rutile TiO2 [P42/mnm]
functional: HSE
calculated least direct gap: 3.38 eV
calculated band gap with spin-orbit coupling: 3.38 eV
experimental value: smallest direct gap 3.2 eV (rutile), band gap 3.0 eV (rutile, direct)

Nb11Tc7O52 [P3, no. 143]
functional: r²SCAN
calculated least direct gap: 1.66 eV

K3Mg2PuCl9 [C2/m, no. 12]
functional: HSE
calculated least direct gap: 1.24 eV

Ca5As8 [C2/m, no. 12]
functional: HSE
calculated least direct gap: 1.43 eV
calculated band gap with spin-orbit coupling: 1.13 eV

Ca3Cu2O4Br2 [I4/mmm]
functional: HSE
calculated least direct gap: 3.56 eV

CaPbZr2O6 [P1, no. 1]
functional: r2SCANh
calculated least direct gap: 4.63 eV
density: 6.36 g/cm³
energy above competing phases: 45 meV/atom

Er2Ti2O5S2 [I4/mmm, no. 139]
functional: r²SCAN
remark: 4f levels left out
calculated least direct gap: 1.01 eV
experimental value: band gap 1.94 eV

CsSb(PO4)2 [R-3]
functional: r²SCAN
calculated least direct gap: 4.23 eV
calculated band gap with spin-orbit coupling: 4.09 eV

barium metatantalate [Pbam, no. 55]
functional: HSE
calculated least direct gap: 5.08 eV
calculated band gap with spin-orbit coupling: 4.45 eV
calculated least direct gap with spin-orbit coupling: 5.05 eV
experimental value: BaTa2O6 (orthorhombic): band gap 4.1 eV; BaTa2O6 (tetragonal, P4/mbm): band gap 3.8 eV

SmBN2 [R-3c]
functional: HSE
remark: 4f levels left out
calculated least direct gap: 3.35 eV

Rb2LiPuF6 [Fm-3m]
functional: r²SCAN
calculated least direct gap: 1.45 eV
calculated band gap with spin-orbit coupling: 1.18 eV

Rb(H2SeO3)(HSeO3) [P212121, no. 19], at the r2SCAN geometry
functional: HISS
calculated least direct gap: 6.40 eV
experimental value: optical gap 4.84 eV (single crystal, 293 K, optical absorption edge)

Tl2MnUCl8 [P2/m, no. 10]
functional: r2SCAN+U+rVV10
calculated least direct gap: 1.05 eV
calculated band gap with spin-orbit coupling: 0.92 eV

LiAc(CN2)2 [P21/m]
functional: HSE
calculated least direct gap: 4.55 eV
calculated band gap with spin-orbit coupling: 4.47 eV
calculated least direct gap with spin-orbit coupling: 4.56 eV

AcNpN3 [R-3c, no. 167]
functional: HSE
calculated least direct gap: 1.87 eV

Li2ZnGe [F-43m], on the r2SCAN structure
functional: LC-ωPBE
calculated least direct gap: 5.25 eV